With r²SCAN shifted to the HSE06 gap, we obtain for BaHf(BO3)2 (#167) a refractive index in the long-wavelength limit of 1.76, an ε∞ of 3.08, an index of refraction at 589 nm of 1.77, a Δn (long-wavelength limit) of 0.073, a birefringence Δn at 589 nm of 0.077 and an Abbe number of 58.
Calculations on the (201) face of RhTe2 (#205) with DFT-r2SCAN yield a workfunction of 4.8 eV.
With r²SCAN + spin-orbit coupling, we obtain for half-Heusler DyNiBi (remark: The undoped crystal's own electrons and holes change the coefficient by 10 μV/K or more up to 10¹⁸ per cm³ at 300 K, up to 10¹⁹ at 600 K and up to 10²⁰ at 900 K, and the second set's often at heavier doping and lower temperature too. Those values, of which some even have their sign reversed, hang on the gap, and on giving electrons and holes the same relaxation time. In the DFT code and without spin-orbit coupling, HSE06 gives these bands a gap of 0.31 eV) an intrinsic carrier density at room temperature of 2.8e+17 cm^-3, an intrinsic carrier density at 600 K of 8.7e+18 cm^-3 and an intrinsic carrier density at 900 K of 3.5e+19 cm^-3.
With DFT-r2SCAN, we obtain for Ca2MnAu4Ga3 (P-4m2) a DOS(EF) of 0.42 per eV per atom.
Calculations on CsGaCl3 (#221) (starting from the P1 structure) with SevenNet-0 (machine-learned potential) yield an enthalpy of formation of -1.5 eV per atom.
Calculations on Na2ZrGeS5 (Cmc21) with DFT-r2SCAN yield a per-atom electron population of the occupied Zr(4d) states of 2.6, a per-atom electron population of the occupied Ge(4s) states of 1.2, an occupied Ge 4s band center relative to the valence band maximum of -10.04 eV, a per-atom electron population of the occupied Ge(4p) states of 2.2, a per-atom electron population of the occupied S(3p) states of 4.7 and an occupied S 3p band center relative to the valence band maximum of -2.04 eV.
Calculations on Cs2AuH5 (#107) with DFT-r2SCAN yield a phonon cutoff frequency of 2076 1/cm, an average phonon frequency of 639 1/cm, a Debye temperature θD from the average phonon frequency of 1225 K, a largest phonon DOS gap of 693 1/cm, a zero-point vibrational energy of 118.7 meV atom⁻¹ and a specific heat at constant volume at 298 K of 0.253 J g⁻¹ K⁻¹.
Calculations on Sr_Hf-Sr_Hf in monoclinic HfO2 with PBE0 (remark: the host may rearrange around Sr_Hf–Sr_Hf(0); the host may rearrange around Sr_Hf–Sr_Hf(-2)) yield a (0/2−) charge transition level above the VBM of 1.64 eV.
With DFT-r2SCAN, we obtain for chalcopyrite AgAlS2 (I-42d) (remark: signs depend on the cell's orientation) a SHG coefficient d14 of 3.51 pm/V.
Calculations on SrMgP2O7 (P21/c) with a hybrid's calculation of manganese's light (HSE06 ΔSCF on r²SCAN+U's structure, scaled to measurement) yield a luminescence energy of divalent manganese of 1.839 eV.
With DFT-r2SCAN, we obtain for YBiCu2O2S2 (#99) a per-atom electron population of the occupied Cu(3d) states of 9.8, an occupied Cu 3d band center relative to the valence band maximum of -2.02 eV, a per-atom electron population of the occupied O(2p) states of 4.9, an occupied O 2p band center relative to the valence band maximum of -4.31 eV, a per-atom electron population of the occupied S(3p) states of 5.0 and an occupied S 3p band center relative to the valence band maximum of -3.79 eV.
With r²SCAN+rVV10, we obtain for CuAlCOCl4 (P-1) a C24 of 0.4 GPa, a C25 of -0.4 GPa, a C26 of 2.2 GPa, a C34 of -0.3 GPa, a C35 of 0.5 GPa and a C36 of 0.8 GPa.